DFT results

compound; symmetry; system; theory; cell volume per atom [Å3/atom]; measured
Sr2Au3Hg; Cm; -; r2SCAN meta-GGA; 25.5; -
monoclinic TlCu4Ga3Cl16; Cc; -; r2SCAN meta-GGA; 25.9; -
trigonal Na3ScBr6; P-31c; -; r2SCAN meta-GGA; 30.0; volume 29.78 Å³/atom (diffraction)
tetragonal Ba2BiO3I; P4/nmm; -; r2SCAN+rVV10; 23.7; -
orthorhombic TaTiAl6; Cmmm; -; EAM (force field); 16.8; -
trigonal CaCd2Sb2; P-3m1; -; DFT (PBEsol); 28.0; volume 28.44 Å³/atom (diffraction)
cubic Cs3RbS; Pm-3m; -; r2SCAN+rVV10; 67.6; -
HfFeP; Pnma; -; DFT (PBE); 13.7; -
orthorhombic FeGaO2(OH)2; Fdd2; -; r2SCAN+U; 8.0; -
orthorhombic Ca2AgSbTe4; Cmmm; -; rev-vdW-DF2; 30.2; -
trigonal Sc3TiVSi3; P-31m; -; DFT (PBE); 17.0; -
tetragonal Lu2HfOs5Si2; P4/mbm; NM calculation; DFT (PBE); 16.6; -